Simulation summary

Within r2SCAN+rVV10 with HSE06 band edges, N_Te in tetragonal AgCuZnSiTe4 [I-4, tetragonal] (in the growth that favours it most) is found to have an E_form (EF at midgap) of 3.13 eV.

orthorhombic ZrMnB4 [Pbam, orthorhombic] was studied in PBEsol+DMFT at 600 K with a fixed double counting, paramagnetic, where its computed paramagnetic-phase band gap from dynamical mean-field theory equals 0.0 eV, its m*/m_DFT from DMFT equals 1.50, its electronic specific heat coefficient γ per formula unit from dynamical mean-field theory equals 7.4 mJ/(mol K²), its maximum instantaneous local moment along a single axis (DMFT) equals 1.95 μB and its long-time local moment from DMFT equals 0.56 μB.

cubic EuBe13 [Fm-3c, cubic] was studied in r2SCAN, where its Eu local moment equals 6.62 μB.

Within HSE06, monoclinic C10H12N2O5 [P2_1, monoclinic] is found to have a computed energy band gap of 4.7 eV.

Within r2SCAN, the (11-23) surface of U2Ir3Zn [P63/mmc] is found to have a surface energy γ of 1.8 J m⁻².

Ca5As3H [P63/mcm] was studied in r2SCAN, where its ⟨V_Bader⟩(Ca) equals 14.5 Å3, its ⟨V_Bader⟩(As) equals 39.5 Å3 and its ⟨V_Bader⟩(H) equals 14.3 Å3.

triclinic Fe3In2O6 [P-1, triclinic] was studied in r2SCAN+U, where its V/N equals 12 A^3/atom.

Within r2SCAN, amorphous Zn58In17Sn13Ge12 oxide (remark: a learned potential made the glass) is found to have a static dielectric constant of 12.4.

Within MS-B86bl, Ge substituting for C (site 2 of 3) in Zr4Ta2C5 [C2/m] (1 in 15) (remark: doubtful: it includes the strain energy of another functional's geometry) is found to have a ΔE_sub of 2.8 eV.

triclinic AgPSe4 [P-1, triclinic] was studied in r2SCAN+rVV10, where its E_form equals 0.0 eV atom⁻¹.

triclinic C15H12O2S [P-1, triclinic] was studied in r2SCAN+rVV10, where its E_above_hull equals 219 meV atom⁻¹, its cohesion energy equals 5.16 eV atom⁻¹ and its ρ equals 1.47 g/cm^3.

Within r2SCAN with HSE06 band edges, Zn_Zr in monoclinic ZrO2 (remark: further charges may be stable) is found to have a (0/-2) level relative to the valence band maximum of 1.27 eV and a (0/-2) level's depth below the conduction band minimum of 3.93 eV.

Within r2SCAN with HSE06 band edges, F_Se in roterbärite (BiCuPdSe3) (site 4a at 0.23 0.13 0.91, in the growth that favours it most) is found to have a formation energy at the VBM for charge state +1 of 0.80 eV, a formation energy at the VBM for charge state -1 of 2.30 eV and a formation energy at the VBM for charge state -2 of 3.49 eV.

Within optB88-vdW, 1T-NbSe2 [P-3m1, trigonal] (+1.2% uniaxial strain along [11-20]) is found to have a V/N of 23 A^3/atom. Experiment gives unstrained NbSe2 (P-6m2) a volume of 21.56 Å³/atom (diffraction).

Within PET-OMAD-S (machine-learned potential), cubic Mg2Si [Fm-3m, cubic] (+3% biaxial strain in the (110) plane, other dimensions held) is found to have a lowest optical phonon frequency at Γ (imaginary shown as negative) of 228.7 1/cm.

Within r2SCAN, orthorhombic YRh2Ga3 [Cmcm, orthorhombic] is found to have a ħω_p (intraband, unscreened) of 4.30 eV, a smallest principal Drude plasma energy ħω_p of 3.60 eV, an energy of the lowest plasmon mode of 14.42 eV, a localized surface plasmon resonance quality factor −ε1/ε2 at 633 nm of 0.46, a solar absorptance of an opaque sample of 43 % and a visible light transmission (VLT) through a 10 nm film of 38 %.

Within r2SCAN+rVV10, RbNa2VS4 [I-42m] is found to have a closest V–S contact distance of 2.15 Å, a closest Na–S contact distance of 2.75 Å and a closest Rb–S contact distance of 3.45 Å.

Within r2SCAN, rhombohedral LaRuIr2Al4 [R-3m, rhombohedral] is found to have a L* (CIELAB colour) of 72, a CIELAB a* of 3, a b* value of -4 and a CIELAB chroma C* of 5.

Within r2SCAN, LaScAl2 [Fm-3m] is found to have an electron-phonon coupling constant λ of 0.290 and a 300 K electron mean free path of 7.606 nm.

spinel Y2MgS4 [Fd-3m, cubic] was studied in HSE06, where its computed energy band gap equals 2.8 eV. When Y2MgS4 (monoclinic) is measured, the band gap is 2.38 eV.

CrSnF4 [C2/c] was studied in r2SCAN+U, where its energy offset ΔE to the next same-spin valence band equals 0.00 eV.

monoclinic CsRb3Ag2Bi2 [Pm, monoclinic] was studied in r2SCAN+rVV10, where its occupation n_6s per Bi atom equals 1.8, its centroid of the occupied Bi 6s PDOS (E_VBM = 0) equals -9.66 eV, its occupation n_6p per Bi atom equals 4.5 and its centroid of the occupied Bi 6p PDOS (E_VBM = 0) equals -0.77 eV.

Within r2SCAN, monoclinic Pd6Cu2Ge [C2/m, monoclinic] is found to have an absorptive part of the interband relative permittivity at 0.5 eV of 90, an absorptive part of the interband relative permittivity at 0.75 eV of 73, an absorptive part of the interband relative permittivity at 1 eV of 51, an absorptive part of the interband relative permittivity at 1.25 eV of 42, an absorptive part of the interband relative permittivity at 1.5 eV of 32 and an absorptive part of the interband relative permittivity at 2 eV of 19.

Pt [Fm-3m] was studied in r2SCAN, where its elastic constant C11 equals 329 GPa, its elastic constant C12 equals 243 GPa and its elastic constant C44 equals 55.3 GPa. Experimentally, it has a C11 of 347 GPa (cubic, single crystal, 298 K), a C12 of 251 GPa (fcc) and a C44 of 76.5 GPa (fcc).

Within r2SCAN, monoclinic AgPt(SO4)2 [C2/m, monoclinic] is found to have a conduction-band effective mass of 3.50 m₀.

Within MACE-MPA-0+D3(BJ) (machine-learned potential), orthorhombic Ca2CdZnTe2Se2 [Pmm2, orthorhombic] is found to have an E_form of -1.0 eV atom⁻¹.

Within r2SCAN, tetragonal MgGaAl2 [P4/mmm, tetragonal] is found to have a ratio of absorption cross-section to particle volume for a small sphere suspended in water at wavelengths of 400 to 700 nm of 3.6 μm²/μm³ and a ratio of absorption cross-section to particle volume for a small sphere suspended in water at wavelengths of 700 to 1350 nm of 1.6 μm²/μm³.

Co_Sn in monoclinic Cu2CdSnTe3S [Cm, monoclinic] was studied in r2SCAN+rVV10 with HSE06 band edges (remark: further charges may be stable), where its number of unpaired electrons (q = 0) equals 3, its number of unpaired electrons (q = -1) equals 4 and its number of unpaired electrons (q = -2) equals 3.

monoclinic Ni3Ag [C2/m, monoclinic] was studied in HSE06 (remark: doubtful: the cell isn't fully relaxed), where its DOS within ~0.4 eV of EF equals 0.200 states/eV per atom, its DOS spin polarization near EF equals 8.17 % and its maximum atom-resolved spin moment equals 1.170 μB.

ScZrCoCu [F-43m] was studied in r2SCAN, where its real permittivity ε′ at 633 nm equals -4.0 and its imaginary permittivity ε″ at 633 nm equals 17.

Within r2SCAN+U, rhombohedral Cs2Mn3InF12 [R-3m, rhombohedral] is found to have a V/N of 17 A^3/atom.

Within r2SCAN+D3(BJ), trigonal ordered ReS1.25Se0.75 [P3m1, trigonal] is found to have a lowest optical phonon frequency at Γ (imaginary shown as negative) of 17.65 1/cm.